Calculated properties

Task: estimate the r²SCAN+rVV10 result for the neutral V(S) defect in La1 Rb1 S4 Si1 (Pnma, No. 62) (site 4c at 0.33 0.25 0.46, S-rich).
Answer: unrelaxed formation energy E_f 3.36 eV and change in net magnetisation 0.0 μB

Task: estimate the r²SCAN+rVV10 result for C11H8FNO (P-1, No. 2).
Answer: ΔE(VB1–VB2) 0.07 eV

Task: estimate the r²SCAN with HSE06 band edges result for interstitial O in Ba4AgAuO6 (Cmcm) (in the growth that favours it most) (remark: further charges may be stable).
Answer: defect formation energy at the valence band maximum (q = 0) 1.42 eV, defect formation energy at the valence band maximum (q = -1) 2.40 eV and defect formation energy at the valence band maximum (q = -2) 4.62 eV

Task: estimate the r2SCAN result for N2 Ti5 (C2/c, No. 15).
Answer: formation energy per atom -1.22 eV per atom

Q: What does r²SCAN+rVV10 give for Cs2AgBiI6 (Fm-3m)?
A: The volume per atom is 43.4 A^3/atom.

Q: What does r²SCAN with HSE06's shift give for amorphous Ga60Sn40 oxide (remark: a learned potential made the glass)?
A: The n at 633 nm is 1.988.

Q: What does r²SCANh give for ordered Sn0.25Ge0.75S (R3, No. 146)?
A: The calculated minimum vertical gap between the valence and conduction bands is 2.42 eV, the calculated SOC-corrected band gap is 2.24 eV, the density ρ is 3.97 g/cm^3 and the energy above the lowest-energy combination of other phases is 96 meV atom⁻¹.
When Sn0.25Ge0.75S (Pnma) is measured, the smallest direct gap is 1.43 eV (nanostructure, diffuse reflectance) and the band gap is 1.4 eV (nanostructure, diffuse reflectance).

Task: estimate the r²SCAN+rVV10 with HSE06 band edges result for As vacancy in CdIn2GeAs4 (I-42m).
Answer: ε(1+/0) − Ev 0.32 eV, donor ionization energy (1+/0) 0.15 eV, acceptor ionization energy (0/1-) 0.45 eV and Ec − ε(0/1-) 0.02 eV

Q: What does r2SCAN give for C1 Ge2 N1 V4 (P-3m1, No. 164)?
A: The wavelength of the reflectance dip is 410 nm and the dip reflectance is 39 %.

Q: What does r²SCAN+rVV10 give for CsAuS (Cmcm)?
A: The rms displacement of Cs along the a axis at 298 K is 0.190 angstrom, the root mean square displacement (RMSD) of Cs along the crystallographic b axis at 298 K is 0.158 angstrom, the root-mean-square displacement of cesium along the c axis at 298 K is 0.174 angstrom, the rms displacement of Au along the a axis at 298 K is 0.170 angstrom, the root mean square displacement (RMSD) of Au along the crystallographic b axis at 298 K is 0.151 angstrom and the root-mean-square displacement of gold along the c axis at 298 K is 0.157 angstrom.

Q: What does r2SCAN give for the (11-20) surface of Li2(BH4)(NH2) (R-3) (ending in H over 2 H and Li)?
A: The E − E_VBM of occupied surface states is 0.53 eV and the half the trace of the surface stress tensor (tensile positive) is -0.1 N/m.

Task: estimate the r2SCAN result for TiNiZn2 (F-43m).
Answer: interband imaginary permittivity ε″ at 0.5 eV 0.20, interband imaginary permittivity ε″ at 0.75 eV 26, interband imaginary permittivity ε″ at 1 eV 61, interband imaginary permittivity ε″ at 1.25 eV 42, interband imaginary permittivity ε″ at 1.5 eV 25 and interband imaginary permittivity ε″ at 2 eV 16

Q: What does r²SCAN+rVV10 give for Er1 K1 Te2 (R-3m, No. 166)?
A: The shear modulus G is 21.3 GPa, the modulus of elasticity is 52.8 GPa, the Poisson's ratio ν is 0.24, the density ρ is 5.60 g/cm^3, the inverse volume compressibility is 33.1 GPa and the elastic anisotropy index Aᵁ is 0.83.

Task: estimate the CAM-B3LYP result for the Hf(W) defect in α-tungsten trioxide (P4/ncc, No. 130) (1 in 8) (remark: doubtful).
Answer: net μ_spin per cell 0.500 μB and maximum local spin moment 0.257 μB

Task: estimate the r²SCAN+rVV10 result for Pt(111) on a TiSi2(111) [Fddd] substrate, coincidence cell 4.
Answer: work per unit area to separate the interface into two free surfaces 4.16 J m-2, shortest film–substrate distance 2.23 angstrom and Φ(film) − Φ(substrate) 1.24 eV

Task: estimate the HSE06 result for As1 Si1 Te3 (R-3, No. 148).
Answer: calculated bandgap 1.03 eV